CsSrF3 [Pm-3m] | DFT-HSE06 | volume per atom: 22.0 A^3/atom
GeIrTa [No. 62] | DFT-r2SCAN | volume per atom: 15.4 A^3/atom
rock-salt scandium monoantimonide [No. 225] | RPBE | volume per atom: 26.4 A^3/atom; vs experimental value: volume = 25.14 Å³/atom (diffraction)
ordered In0.75Ga0.25Sb [No. 215] | DFT-PBEsol | volume per atom: 33.1 A^3/atom
rock-salt caesium iodide | DFT (LDA) | volume per atom: 51.9 A^3/atom; vs experimental value: CsI (Pm-3m): volume = 47.62 Å³/atom (diffraction)
cristobalite-type BPO4 [I-4] | DFT-PBEsol | volume per atom: 10.7 A^3/atom; vs experimental value: volume = 10.38 Å³/atom (diffraction)
Ba5Cd2Sb4O2 [C2/m] | DFT-r2SCAN | volume per atom: 30.1 A^3/atom; vs experimental value: volume = 29.47 Å³/atom (200 K, diffraction)
uranyl metaborate (UB2O6) [No. 5] | r²SCAN+rVV10 | volume per atom: 12.5 A^3/atom; vs experimental value: volume = 12.88 Å³/atom (296 K, diffraction)